Computed values

Calculations on kuksite (Pb3Zn3TeO14P2) with DFT (r2SCAN) yield a stiffness matrix element C11 of 123 GPa, a stiffness matrix element C12 of 57.3 GPa, a stiffness matrix element C13 of 67.9 GPa, a stiffness matrix element C33 of 148 GPa, a stiffness matrix element C44 of 34.2 GPa and a stiffness matrix element C14 of -1.9 GPa.

With DFT (r2SCAN), we obtain for the (100) surface of Bi14Mo5O36 (space group C2) (ending in O over Bi, O and MoO2, from the bulk band edges) a surface ionization potential of 6.63 eV.

With hybrid DFT (HSE06), we obtain for alpha-SnSe (space group Pnma) a calculated direct band gap of 1.43 eV, a ρ_calc of 5.89 g cm⁻³ and an energy relative to the most stable decomposition products of -101 meV per atom. When it is measured, the smallest direct gap is 1.2 eV (orthorhombic, 300 K) and the density is 6.18 g/cm³ (theoretical (fully dense) density).

With hybrid DFT (HSE06), we obtain for Cu_i in fluorite CaF2 a ZPL energy for electron capture by the +2 charge state of 6.23 eV, a relaxation energy for electron capture in charge state +2 of 2.33 eV, an avg. phonon energy (e⁻ capture at q = +2) of 49 meV, a Huang–Rhys factor (lower bound) for electron capture in the +2 charge state of 47.5, a classical barrier for electron capture by multiphonon emission at a center of charge +2 of 1.64 eV and a photoluminescence peak energy for radiative recombination of a conduction-band electron with the defect in charge state +2 of 3.90 eV.

With r²SCAN+rVV10, we obtain for ScRbPo2 (space group R-3m, no. 166) a m*_DOS (electrons) of 2.1 m_e, a CB effective density of states at 300 K of 7.5e+19 per cm³, an E_CB2 − E_CB1 of 0.88 eV, a valence-band hole effective mass of 0.37 m_e, a hole DOS effective mass of 0.80 m_e and an effective density of states for holes at T = 300 K of 1.8e+19 per cm³.

With r²SCAN+U, we obtain for V2MgO4 (space group I4_1/a, no. 88) a max. atomic-sphere spin moment m_s of 1.50 μ_B and an energy of the lowest competing magnetic order relative to the lowest altermagnetic order of -2.8 meV per magnetic atom. As measured, V2MgO4 (tetragonally distorted spinel, I-4m2) has an ordered moment of 0.47 μB (for V, neutron diffraction).

With DFT (r2SCAN), we obtain for Sn2In6Ca (space group P-3m1, no. 164) a B_0 of 43 GPa.

Calculations on the (130) surface of K2MgS2 (space group Ibam) with DFT (r2SCAN) yield a surface formation energy of 0.33 J m⁻².

With r²SCAN+U, we obtain for CoSr2O4 (space group C2/m, no. 12) a Sr 4d partial density of states at the Fermi level per eV per Sr atom of 0.004, a Co 3d partial density of states at the Fermi level per eV per Co atom of 0.070 and an O 2p partial density of states at the Fermi level per eV per O atom of 0.060.

Calculations on PtFrTeO6 (space group P312, no. 149) with DFT (r2SCAN) yield a platinum site moment of 0.30 μ_B.

With DFT (r2SCAN), we obtain for PuSrGeO5 (space group C2/c, no. 15) an effective density of states for holes at T = 300 K of 3e+20 per cm³, an E(VB) − E(VB−1) in the spin channel of the valence-band maximum of 0.30 eV and an absolute VBM↑–VBM↓ separation of 2.07 eV.

With DFT (r2SCAN), we obtain for RuNb2B2 (space group P4/mbm, no. 127) a product of resistivity and electron mean free path along the least favourable axis of 14.9 ×10⁻¹⁶ Ω m².

Calculations on Sn4Ni3Th3 (space group I-43d, no. 220) with DFT (r2SCAN) yield an atomic volume of 22.5 Å^3/atom.

With DFT (r2SCAN), we obtain for NbP2 (space group C2/m, no. 12) (biaxial ε_∥ = +3%, (001) plane) a unit-cell parameter a of 9.137 Å, a cell length b of 3.393 Å, a length of lattice vector c of 7.480 Å, a ρ_calc of 5.136 g cm⁻³, an average nearest-neighbour interatomic distance of 2.484 Å and a smallest first-neighbour distance of phosphorus of 2.216 Å. In the lab, unstrained NbP2 (C2/m) shows a density of 5.392 g/cm³ (X-ray).

With DFT (LDA), we obtain for InGa2AlSb4 (space group P3m1) an E_form of -0.13 eV atom⁻¹.

With DFT (r2SCAN), we obtain for Rh3FeMo6N2 (space group P2_1, no. 4) a calculated energy gap of 0.00 eV.